Experimental results

In the laboratory, Y2CI2 (P-3m1, 5 atoms per cell) shows a cell volume V of 139 Å³.
According to lab measurements, Si3N4 (P63, 14 atoms per cell, 150 K, diffraction) has a cell volume V of 145 Å³.